Calculated properties

## Hg₂CdS₃ in Cc
the study of doping limits (r2SCAN+rVV10, against HSE06's band edges) results
n-type doping limit below the conduction-band bottom: -0.71 eV
p-type doping limit above the valence-band top: 0.17 eV
lower doping limit: -0.71 eV

## Ni₅Pt₂ in C2/m, (311̄) facet, outermost layer Ni₅Pt₂, subsurface Ni₅Pt₂
DFT (r2SCAN) results
moment within spheres of topmost atoms (Pt): 0.32 μB
moment within spheres of topmost atoms (Ni): 0.96 μB

## Pa₂NpO₆ in P3̄m1
r2SCAN+U results
unscreened plasma energy of free electrons: 1.24 eV
lowest plasmon: 12.55 eV
sunlight absorbed by an opaque piece: 83 %
daylight through a 10 nm film: 86 %
mean interband ε2 from 800 to 2500 nm: 4.2

## MgIrB in P6̄m2
DFT (r2SCAN) results
absorption of a small sphere in water (400 to 700 nm): 33 μm²/μm³
absorption of a small sphere in water (700 to 1350 nm): 3.4 μm²/μm³

## Tm₄O₄(BO₃)Cl in P2₁/c
DFT (r2SCAN) results
shear modulus: 53.4 GPa
Young's modulus: 140 GPa
Poisson ratio: 0.31
density: 8.00 g/cm³
hydrostatic bulk modulus: 114 GPa
universal anisotropy index: 1.7

## SrCuNb₂O₆F in I4̄m2
DFT (r2SCAN) results
gap slope with pressure: -3.4 meV/GPa
computed gap slope with log volume: 0.30 eV
hydrostatic bulk modulus: 89.3 GPa

## MgMnV₄O₁₂ in C2
r2SCAN+U results
bulk modulus: 46 GPa

## Hf4Al11Si in Pmmm
DFT (r2SCAN) results
electrons per atom (filled shells, Hf 5d): 3.6
band centre from the Fermi level (filled shells, Hf 5d): -2.78 eV
electrons per atom (filled shells, Al 3p): 2.1
band centre from the Fermi level (filled shells, Al 3p): -4.10 eV
electrons per atom (filled shells, Si 3p): 2.8
band centre from the Fermi level (filled shells, Si 3p): -4.38 eV

## Ba₂MgAsP in C2/m
hybrid DFT (HSE06) results
computed band gap: 1.30 eV

## Mg₂ScWO₆ in P1
r2SCAN+U and HSE06 results
remark: signs depend on the cell's orientation
piezoelectric strain coefficient (d21): -2.5 pC/N
piezoelectric strain coefficient (d22): 2.4 pC/N
piezoelectric strain coefficient (d23): -0.1 pC/N
piezoelectric strain coefficient (d24): 2.5 pC/N
piezoelectric strain coefficient (d25): -2.5 pC/N
piezoelectric strain coefficient (d26): 1.5 pC/N

## Hf₃SnO₈ in P2, Sn self-interstitial (Snᵢ), under the most favorable growth conditions for the defect
r2SCAN with HSE06 band edges results
remark: further charges may be stable
formation energy with Fermi level at valence band top (charge +4): -7.96 eV
formation energy with Fermi level at valence band top (charge +3): -4.18 eV
formation energy with Fermi level at valence band top (charge +2): -1.32 eV
formation energy with Fermi level at valence band top (charge +1): 3.21 eV
formation energy with Fermi level at valence band top (charge 0): 7.05 eV

## Ni₂RhCu₃ in P2₁/m
DFT (r2SCAN) results
nearest neighbours (Cu–Cu): 2.41 Å
nearest neighbours (Ni–Cu): 2.43 Å
nearest neighbours (Rh–Rh): 2.54 Å

## ZrTa₂Ga₄ in I4/mmm
MACE-MPA-0 (machine-learned potential) results
lowest optical phonon at the zone centre (negative if imaginary): 50.39 cm⁻¹

## Ru3RhAl4 in Cmmm
DFT (r2SCAN) results
density: 8.060 g/cm³
mean distance to the nearest neighbour: 2.577 Å
lattice constant a: 5.968 Å
lattice constant b: 11.93 Å
lattice constant c: 2.975 Å
mean distance from the Rh site to its 8 nearest neighbours: 2.598 Å

## P42/mnm MgF2(110) on P42/mnm ZnF2(100), fit 4
r2SCAN+rVV10 results
work of separation: 0.557 J/m²
shortest distance across: 1.98 Å
interface dipole: -0.129 eV

## Ti₃FeC in Cmcm
DFT (r2SCAN) results
states at the Fermi level per eV per atom of its element (Ti 3d): 0.70
states at the Fermi level per eV per atom of its element (Fe 3d): 0.56
states at the Fermi level per eV per atom of its element (C 2p): 0.061

## MgAu₃Zn₂ in P4/mmm
DFT (r2SCAN) results
volume: 16.2 Å³/atom

## Ti₃Rh₂IrGa₃ in P6̄2m
DFT (r2SCAN) results
states at the Fermi level: 0.26 per eV per atom

## Fm-3m MgSe(100) on P63/mmc WSe2(0001)
r2SCAN+rVV10 with HSE06 band edges results
valence offset (film less substrate): -0.40 eV
conduction offset (film less substrate): 0.73 eV

## Co₂O₃ in Pbcn
DFT (r2SCAN) results
net moment: 0.00 μB/atom

## Co2B in I4/mcm, (211) surface
DFT (r2SCAN) results
surface energy: 2.61 J/m2

## LiCaAcSe₃ in P2₁/m
r2SCAN+SOC results
valence spin splitting: 0.00 meV
valence spin splitting coefficient α: 0.00 eV Å
conduction spin splitting: 0.00 meV
conduction spin splitting coefficient α: 0.00 eV Å

## B₃NP₂ in Imm2, +1.2% [001] uniaxial strain
DFT-PBEsol results
remark: without LO-TO splitting
top optical phonon: 964 cm-1

## Ba₃Sr₄Sn₄ in Immm
DFT (r2SCAN) results
elastic constant (C44): 9.8 GPa
elastic constant (C55): 16.0 GPa
elastic constant (C66): 23.4 GPa

## Cr8Os in I4/mmm
DFT (r2SCAN) results
volume: 11.6 Å³/atom

## C₄H₂Cl₂N₂S in P2₁/c
r2SCAN+rVV10 results
hole mass (at 3° from the normal to the ab plane): 5.7 m_e
hole mass (along b): 10 m_e
hole mass (at 3° from a): 13 m_e

## ThTcCl in R3̄m
r2SCAN+rVV10 results
nearest neighbours (Tc–Tc): 2.47 Å
nearest neighbours (Th–Tc): 2.95 Å
nearest neighbours (Th–Cl): 2.99 Å

## TaCrSi₄ in C2/m
DFT (r2SCAN) results
field gradient Vzz (Ta): 15.5 ×10²¹ V/m²
field gradient's asymmetry (Ta): 0.71
quadrupole coupling size (Ta): 1186 MHz
highest NQR line (Ta): 240 MHz
field gradient Vzz (Cr): 2.25 ×10²¹ V/m²
field gradient's asymmetry (Cr): 0.69

## Ca₃MgPt₈ in R3m
DFT (r2SCAN) results
bulk modulus: 154 GPa

## Rb₂CaH₄ in I4/mmm
DFT (r2SCAN) results
volume: 21.2 Å³/atom
measured: volume 21.57 Å³/atom (diffraction)

## Sc₅Rh₂PdIn₂ in P4/mbm
DFT (r2SCAN) results
states at the Fermi level per eV per atom of its element (Sc 3d): 0.74
states at the Fermi level per eV per atom of its element (Rh 4d): 0.24
states at the Fermi level per eV per atom of its element (Pd 4d): 0.088
states at the Fermi level per eV per atom of its element (In 5s): 0.057
states at the Fermi level per eV per atom of its element (In 5p): 0.32

## CeGd₃N₄ in P2/c
DFT (r2SCAN) results
volume: 15.6 Å³/atom